Computed values

We ran r2SCAN meta-GGA on MgZr2Sn in I4/mmm, No. 139 and found that its nearest neighbours (Mg–Sn) is 3.08 Å and its nearest neighbours (Zr–Zr) is 3.08 Å. When proustite (silver thioarsenite) is calculated with r2SCAN shifted to the HSE06 gap, the refractive index at 589 nm (across c) is 3.04 and the refractive index at 589 nm (along c) is 2.78. In experiments on Ag3AsS3 (R3c), the refractive index is 3.0877 (proustite, at 589 nm, in the basal plane, natural mineral) and the refractive index is 2.79 (at 589 nm, along c). We ran r2SCAN meta-GGA on FrNa2F3 in I4/mmm, No. 139 and found that its energy above hull is 31 meV/atom, its density is 5.08 g/cm³ and its formation energy with spin-orbit coupling is -2.857 eV/atom. When CaYRhPd in P4mm, No. 99 is calculated with r2SCAN meta-GGA, the states at the Fermi level per eV per atom of its element (Ca 3d) is 0.15, the states at the Fermi level per eV per atom of its element (Y 4d) is 0.34, the states at the Fermi level per eV per atom of its element (Rh 4d) is 0.31 and the states at the Fermi level per eV per atom of its element (Pd 4d) is 0.13. When ordered Mg0.5Zn0.5Ga in Pnma, No. 62 is calculated with r2SCAN meta-GGA, the bulk modulus is 66 GPa. We ran r2SCAN meta-GGA on V2Pd9Cu in P4/mmm, No. 123 and found that its plasma frequency is 3.35 eV, its rms Fermi velocity is 2.42 ×10⁵ m/s, its resistivity times mean free path is 11.6 ×10⁻¹⁶ Ω m², its lowest plasma frequency is 2.03 eV, its highest plasma frequency is 3.85 eV and its resistivity times mean free path along best axis is 9.16 ×10⁻¹⁶ Ω m². When Hf5Ga3S in P63/mcm, No. 193 is calculated with r2SCAN meta-GGA, the nearest neighbours (Hf–S) is 2.55 Å and the nearest neighbours (Hf–Ga) is 2.79 Å. When the LaScO3/BaSnO3 heterojunction (substrate: Ba0.5Pb0.5SnO3(001)) is calculated with a dielectric-dependent hybrid+SOC (remark: this method failed a lab check: barrier for electrons), the electron barrier from the first layer into the second is -3.39 eV. When Cd2Zn3S4Se in I-4m2, No. 119 (lattice parameters set to Mg2Zn3S4Se values) is calculated with AM05, the computed band gap is 1.42 eV. We ran r2SCAN+rVV10 on melt-quenched amorphous 43.9Ta2O5–56.1TiO2 (mol%) (remark: a learned potential made the glass; this method failed its lab check; its conductivities tend to be low) and found that its Allen-Feldman thermal conductivity (600 K) is 0.936 W/(m K). We ran r2SCAN meta-GGA on RbPt2S3 in R-3m, No. 166 (calculated at 600 K) and found that its median speed (heat carriers along the best direction) is 1.3 km/s and its median lifetime (heat carriers along the best direction) is 4.2 ps. When IrGa in Pnma is calculated with r2SCAN meta-GGA, the volume is 14.8 Å³ per atom. In experiments on IrGa (Pm-3m), the volume is 13.55 Å³/atom (diffraction). When BaP4Te2 in Pnma, No. 62 is calculated with r2SCAN+SOC (remark: The undoped crystal's own electrons and holes change the coefficient by 10 μV/K or more up to 10¹⁸ per cm³ at 900 K, and the second set's often at heavier doping and lower temperature too. Those values hang on the gap, and on giving electrons and holes the same relaxation time. r2SCAN usually makes a gap too narrow. HSE06 gives these bands a gap of 1.64 eV), the undoped Seebeck coefficient (900 K) is -156 μV/K. We ran r2SCAN+rVV10 shifted to the HSE06 gap on CaSn3Te4 in I4/mmm, No. 139 and found that its computed onset above band gap is 0.15 eV, its onset of direct absorption at 10 per μm is 1.05 eV, its direct absorption at 589 nm is 99 per μm and its efficiency of an ideal solar cell 0.5 μm thick by direct absorption is 9.1 %. We ran r2SCAN meta-GGA on Ag2ScAlO4 in P-3m1, No. 164 (calculated at 600 K) and found that its cubic forces at classical thermal displacements percent of harmonic is 23, its four phonon percent of heat carrying phonons scattering is 18 and its tunnelling percent of conductivity is 5. We ran r2SCAN+U on BaCo2RuO5 in R-3m, No. 166 and found that its magnetic moment is 0.00 μB per atom. We ran HSE06 hybrid DFT on a Pd substitutional on Zr in melt-quenched amorphous Zr33.33O66.67 (site-averaged) (remark: this method failed its lab check; a learned potential made the glass) and found that its transition level above valence band (+1/0) is 1.12 eV, its transition level below conduction band (+1/0) is 4.09 eV, its transition level above valence band (0/-1) is 1.85 eV, its transition level below conduction band (0/-1) is 3.36 eV, its transition level above valence band (-1/-2) is 2.06 eV and its transition level below conduction band (-1/-2) is 3.15 eV. When Rb2Au6Se3S in Cm is calculated with HSE06 hybrid DFT, the computed smallest direct gap is 2.186 eV. When TiMnPtAl in F-43m, No. 216 is calculated with r2SCAN meta-GGA, the electron Frohlich coupling is 0.238, the electron polaron binding is 10 meV, the electron polaron mass is 1.0 m_e, the hole Frohlich coupling is 0.177, the hole polaron binding is 7.6 meV and the hole polaron mass is 0.62 m_e. We ran r2SCAN+rVV10 shifted to the HSE06 gap on C18H9N5 in P-1, No. 2 and found that its refractive index at long wavelengths is 2.12, its electronic permittivity is 4.48, its refractive index at 589 nm is 2.78, its birefringence at long wavelengths is 0.949, its birefringence at 589 nm is 2.249 and its onset of direct absorption at 1 per μm is 2.30 eV. We ran r2SCAN+rVV10 on alpha-SnSe in Pnma and found that its elastic constant (C11) is 56.3 GPa, its elastic constant (C12) is 12.1 GPa, its elastic constant (C13) is 17.5 GPa, its elastic constant (C22) is 76.6 GPa, its elastic constant (C23) is 31.7 GPa and its elastic constant (C33) is 34.7 GPa. We ran r2SCAN meta-GGA on EuPdSn in Pnma and found that its shear modulus is 25.9 GPa, its Young's modulus is 69.4 GPa, its Poisson ratio is 0.34, its density is 8.81 g/cm³, its hydrostatic bulk modulus is 72.6 GPa and its universal anisotropy index is 0.36. We ran r2SCAN with HSE06 band edges on a film of Be3Zr on a-SiO2 (remark: a learned potential made the glass; doubtful) and found that its hole barrier is 5.399 eV. When Hf2ZrTi3N6 in C2/m, No. 12 is calculated with HSE03+SOC, the density of states within about 0.4 eV of the Fermi level is 0.333 states/eV per atom. We ran r2SCAN+SOC on ordered HgTe0.25S0.75 in Pmn21, No. 31 (remark: The undoped crystal's own electrons and holes change the coefficient by 10 μV/K or more up to 10¹⁹ per cm³ at 300 K, up to 10²⁰ at 600 K and up to 10²⁰ at 900 K, and the second set's often at heavier doping and lower temperature too. Those values, of which some even have their sign reversed, hang on the gap, and on giving electrons and holes the same relaxation time. r2SCAN usually makes a gap too narrow) and found that its undoped conductivity over relaxation time (a, 300 K) is 0.86 ×10¹⁸ per Ω m s, its undoped conductivity over relaxation time (a, 600 K) is 2.0 ×10¹⁸ per Ω m s, its undoped conductivity over relaxation time (a, 900 K) is 3.4 ×10¹⁸ per Ω m s, its undoped conductivity over relaxation time (b, 300 K) is 0.67 ×10¹⁸ per Ω m s, its undoped conductivity over relaxation time (b, 600 K) is 1.8 ×10¹⁸ per Ω m s and its undoped conductivity over relaxation time (b, 900 K) is 3.2 ×10¹⁸ per Ω m s. When Ca5Au2Ga in I4/mcm is calculated with r2SCAN meta-GGA, the reflectance (450 nm) is 66 %, the reflectance (550 nm) is 63 %, the reflectance (633 nm) is 65 % and the reflectance (650 nm) is 65 %. When FrBaVSe4 in P21/m, No. 11 is calculated with r2SCAN+rVV10, the energy above hull is 0.0 meV/atom, the density is 5.18 g/cm³ and the formation energy with spin-orbit coupling is -1.481 eV/atom. When Co2Ni3Pt3 in Pmmm, No. 47 is calculated with r2SCAN+SOC, the orbital moments (spins along a, Co) is 0.102 μB and the orbital moments (spins along b, Co) is 0.085 μB. We ran r2SCAN meta-GGA on RhAuZn2 in P4/mmm and found that its plasma energy is 4.8 eV, its root mean square Fermi speed is 0.86 ×10⁶ m/s, its states of both spins at Fermi level is 0.17 per eV per atom, its electron phonon coupling lambda is 0.16, its transport electron phonon coupling is 0.16 and its phonon energy below which half of the transport coupling lies is 12 meV. When an As substitutional on Ge in ordered Ge0.4375Si0.5625 in Pm, No. 6 (1b (0.38, 0.5, 1.0)) is calculated with r2SCAN with HSE06 band edges (remark: further charges may be stable), the transition level above valence band (+1/0) is 0.96 eV and the transition level below conduction band (+1/0) is 0.03 eV. When Pd13Te2 in C2/m is calculated with r2SCAN meta-GGA, the ratio of the second-greatest to the greatest of the three principal plasma energies is 0.92, the share of sunlight that a flat surface absorbs is 32 %, the transmittance of daylight through a film 10 nm thick is 26 %, the plasmonic quality −ε1/ε2 at 633 nm is 0.57, the reflectance at 633 nm is 66 % and the contrast of the reflectance between polarisations at 633 nm is 5 points. When Cs2TaBr6 in Fm-3m, No. 225 is calculated with r2SCAN meta-GGA, the volume is 35.5 Å³ per atom.